DFT results

r²SCAN+rVV10 with HSE06 band edges predicts that the rhombohedral KBrO3(11-20)/trigonal CaCd2P2(0001) interface has a valence offset (film less substrate) of -3.60 eV and a conduction offset (film less substrate) of -0.43 eV.

PET-OMAD-S (machine-learned potential) gives In2CdSiAs4 in I-42m a bulk modulus of 58 GPa.

r²SCAN+rVV10 predicts that Fm-3m ZrN(100) on R-3m KLaTe2(10-14) (remark: this method failed a lab check: work of separation) has a work of separation of 0.862 J/m².

r²SCAN+D3(BJ) predicts that a two-dimensional structure of Ni2PTe2 in P63/mmc (2 ML) has a cleavage energy of 0.47 J/m2.

r²SCAN+D3(BJ) gives C14H8N2 in P21 (remark: doubtful: this method may have relaxed the cell to another structure than the given one) a lattice constant c of 11.49 Å and a density of 1.397 g/cm³. In the lab, C14H8N2 (P21) shows a = 3.78, b = 11.368, c = 12.089 Å (single crystal, 173 K, single-crystal diffraction, on the paper's own axes).

PBE0 predicts that the C(O)-Ta(Zr) associate in monoclinic zirconium dioxide in P21/c (remark: the host may rearrange around C_O–Ta_Zr(+7); C_O–Ta_Zr(+7) may not be converged) has a transition level above valence band (+7/+5) of 2.41 eV.

DFT-PBEsol predicts that ordered Mg0.25Zn0.75O in P-4m2 (+1% equibiaxial strain in (001)) has a lowest optical phonon at the zone centre (negative if imaginary) of 104.8 cm⁻¹, a mean lattice thermal conductivity at 300 K of 30.70 W/(m K), a lattice thermal conductivity across the c axis at 300 K of 33.53 W/(m K), a lattice thermal conductivity along the c axis at 300 K of 25.04 W/(m K) and a mean lattice thermal conductivity at 300 K with a single isotope of each element of 33.04 W/(m K).

DFT-r2SCAN predicts that Pt2Ge3 in R-3c has a mean Bader charge (Pt) of -0.86 e and a mean Bader charge (Ge) of 0.57 e.

DFT-r2SCAN gives PtRhMg4Si2 in P-6m2 an elastic constant (C11) of 246 GPa, an elastic constant (C12) of 105 GPa, an elastic constant (C13) of 38.8 GPa, an elastic constant (C33) of 143 GPa and an elastic constant (C44) of 66.1 GPa.

DFT-r2SCAN gives BaSn(AsO4)2 in C2/m an energy above hull of 0.0 meV/atom, a cohesive energy of 4.73 eV/atom, a density of 4.86 g/cm³ and a formation energy with spin-orbit coupling of -1.917 eV/atom.

DFT-r2SCAN predicts that Ti2CAs in P63/mmc (no spin) has a formation energy of -1.01 eV/atom.

DFT-r2SCAN gives NiNa2H4 in I4/mmm an energy above hull of 18 meV/atom, a cohesive energy of 2.54 eV/atom and a density of 2.17 g/cm³.

DFT-r2SCAN gives CdSrF4 in I41/a an energy above hull of 22 meV/atom, a cohesive energy of 4.41 eV/atom and a density of 5.25 g/cm³.

DFT-r2SCAN gives Ga3BAs4 in I-42m a magnetic moment of 0.00 μB/atom.

DFT-r2SCAN predicts that V8Ta3Zr in P3m1 has a mean Bader charge (Zr) of 1.15 e, a mean Bader charge (Ta) of 0.10 e and a mean Bader charge (V) of -0.18 e.

DFT-r2SCAN gives AlV2 in I4/mmm a volume of 14.0 Å³/atom.